Computed values

With r2SCAN+SOC, we obtain for monoclinic Rb2Na2ThTe4 (space group C2/m) a r2SCAN+SOC band gap of 1.72 eV.

With HSE06, we obtain for monoclinic ZnWO4 (temperature: 300) a HSE06 BTE lattice thermal conductivity κ_L in the best-conducting direction at 300 K of 5.54 W/m-K, an orientation-averaged phonon thermal conductivity at 300 K excluding phonon-isotope scattering (BTE with the HSE06 hybrid functional) of 3.67 W/m-K, a Γ_4ph/Γ_total of heat-carrying modes (300 K, BTE, HSE06) of 11.3 %, a mean free path above which phonons carry half of the heat at 300 K (Boltzmann transport, HSE06) of 8.1 nm, a κ_L along a at 300 K (HSE06, BTE) of 3.55 W/m-K and a κ_L along b at 300 K (BTE, HSE06) of 1.94 W/m-K. When it is measured, the thermal conductivity is 3.17 W/(m K) (along b, 300 K, steady-state longitudinal heat flow).

Calculations on orthorhombic InAl2As3 (space group Imm2) (-1.2% biaxial strain in the (001) plane) with PET-MAD-S 1.6 (machine-learned potential) (remark: without LO-TO splitting) yield a highest optical phonon frequency at Γ of 357 cm-1.

Calculations on holes in monoclinic ordered Hf0.5Ti0.5O2 (space group P2/c) with HSE06+SOC yield a maximum power factor divided by relaxation time at 300 K of 14 ×10¹⁰ W/(m K² s), a maximum power factor divided by relaxation time at 600 K of 40 ×10¹⁰ W/(m K² s) and a maximum power factor divided by relaxation time at 900 K of 56 ×10¹⁰ W/(m K² s).

Calculations on Ta5NbC4 (space group C2/m) with r2SCAN yield a plasma frequency of 3.32 eV, an RMS Fermi velocity of 4.87 ×10⁵ m/s, a ρ_0 × λ of 23.1 ×10⁻¹⁶ Ω m², a ħω_p,min of 2.46 eV, a largest principal value of ω_p of 3.72 eV and a product of bulk resistivity and mean free path (ρ_0λ) along the optimal axis of 18.9 ×10⁻¹⁶ Ω m².

Calculations on BaPtBiSb (space group Cmcm) with r2SCAN+rVV10 (remark: metallic, and in good metals electrons carry most of the heat) yield a bulk/shear modulus ratio of 2.60, a longitudinal speed of sound of 3.16 km/s, a v_t of 1.60 km/s, a mean sound speed of 1.79 km/s, a T_D of 173 K and a minimum lattice contribution to the thermal conductivity of 0.37 W/m-K.

With r2SCAN+rVV10, we obtain for orthorhombic Sr2PdSb3 (space group Pmm2) a ħω_p (intraband, unscreened) of 2.94 eV, a lowest unscreened intraband plasma energy over electric-field directions of 2.81 eV, a lowest plasmon energy of 12.42 eV, a plasmonic figure of merit −ε′/ε″ at 633 nm of 0.04, a solar energy absorption of an opaque layer of 51 % and a visible light transmittance of a 10 nm film of 33 %.

Calculations on orthorhombic Lu5Y3O12 (space group I212121) with r2SCAN yield a NLO coefficient d_powder of 0.12 pm/V, a maximum SHG coefficient d for parallel pump and harmonic polarizations of 0.17 pm/V and a nonlinear optical Miller delta δ_M of 0.006 pm/V.

With HSE06, corrected for spin-orbit coupling, we obtain for orthorhombic Sr2SnSe5 (space group P21212) a computed band-gap energy of 1.85 eV.

With r2SCAN+U, we obtain for monoclinic Bi3Ni2Sb3O14 (space group C2) a computed band-gap energy of 2.52 eV.

With r2SCANh, we obtain for triclinic NaReO4 (space group P-1) (remark: without LO-TO splitting) a highest optical phonon frequency at Γ of 1044 cm-1.

Calculations on V_Bi in monoclinic Sr4BiI5 (space group C2/m) with r2SCAN+rVV10 with HSE06 band edges (remark: further charges may be stable) yield a no. of unpaired e⁻ (charge +2) of 1 and a no. of unpaired e⁻ (charge +1) of 0.00.

Calculations on Zr5Mo2 (space group I4/mmm) with PET-OMat-S (machine-learned potential) yield a modulus of rigidity (Hill average) of 42.54 GPa, an E_Hill of 112.7 GPa, an elastic stiffness coefficient c11 of 192.2 GPa, an elastic stiffness coefficient c12 of 74.00 GPa, an elastic stiffness coefficient c13 of 76.83 GPa and an elastic stiffness coefficient c33 of 136.7 GPa.

Calculations on V3Mn4C5 (space group P-3m1) with r2SCAN yield a magnetization M of 0.00 μB per atom.

Calculations on monoclinic SrP2O6 (space group P21/c) with r2SCAN yield an ε_∞ of 2.45, a phonon contribution to the static permittivity of 3.94, an optical index n of 1.57, an optical anisotropy Δn of 0.012, a sub-gap reflectivity R of 0.049 and an electronic contribution to the polarizability of 9.95 Å³ per formula unit. Experimentally, SrP2O6 (amorphous) has a refractive index of 1.5614 (at 546 nm, metaphosphate glass).

With r2SCAN+rVV10, we obtain for BiOF(001) on a GaP(110) substrate a work of separation of 0.581 J/m2, a shortest film–substrate distance of 1.99 Å and an interface dipole of -1.28 eV.

Calculations on Cd_Mg in orthorhombic MgPtPdAu (space group Pmmm) (1 in 8) with r2SCAN+rVV10 yield an electronic DOS in a window of about ±0.4 eV centered on the Fermi energy of 0.532 states/eV per atom.

Calculations on La2Ru3Ir (space group R-3m) with r2SCAN yield a plasma frequency of 3.14 eV, an RMS Fermi velocity of 2.59 ×10⁵ m/s, a ρ_0 × λ of 15.7 ×10⁻¹⁶ Ω m², a ħω_p,min of 2.82 eV, a largest principal value of ω_p of 3.29 eV and a product of bulk resistivity and mean free path (ρ_0λ) along the optimal axis of 14.8 ×10⁻¹⁶ Ω m².

Calculations on SrScPO (space group Pmc21) with r2SCAN (remark: elastically unstable) yield an elastic constant C44 of 25.1 GPa, an elastic constant C55 of 25.1 GPa and an elastic constant C66 of -2.3 GPa.

Calculations on Mg3InSn2 (space group C2/c) with r2SCAN yield a volume-normalised absorption cross-section of a small spherical particle in water over 400–700 nm of 7.6 μm²/μm³ and a volume-normalised absorption cross-section of a small spherical particle in water over 700–1350 nm of 2.4 μm²/μm³.

With rMS-RPBEl, we obtain for the (001) surface of cubic VGe (space group P213) (4.8 Å film) a work function of 3.95 eV.

Calculations on trigonal V6CN2 (space group P312) with r2SCAN yield a volumetric mass density of 6.097 g/cm3, a nearest-neighbor distance averaged over all atoms of 1.986 Å, a unit-cell parameter a of 4.917 Å, a unit cell dimension c of 4.496 Å and an average distance from the V site to its 3 nearest neighbors of 1.993 Å.

With r2SCAN+rVV10, we obtain for orthorhombic GdScS2I2 (space group Pmm2) a number of 5d electrons per gadolinium atom in filled states of 1.8, a number of 4f electrons per gadolinium atom in filled states of 7.1, a VBM-referenced center of mass of the occupied Gd 4f partial DOS of -4.09 eV, a number of 3d electrons per scandium atom in filled states of 1.6, a number of 3p electrons per sulfur atom in filled states of 4.7 and a VBM-referenced center of mass of the occupied S 3p partial DOS of -2.11 eV.

Calculations on the Mg_Hf–Zr_Hf center in ferroelectric orthorhombic HfO2 with PBE0 yield an E_bind (Mg_Hf^{2-} + Zr_Hf^{0} → (Mg_Hf–Zr_Hf)^{2-}, isolated defects minus complex) of 0.04 eV.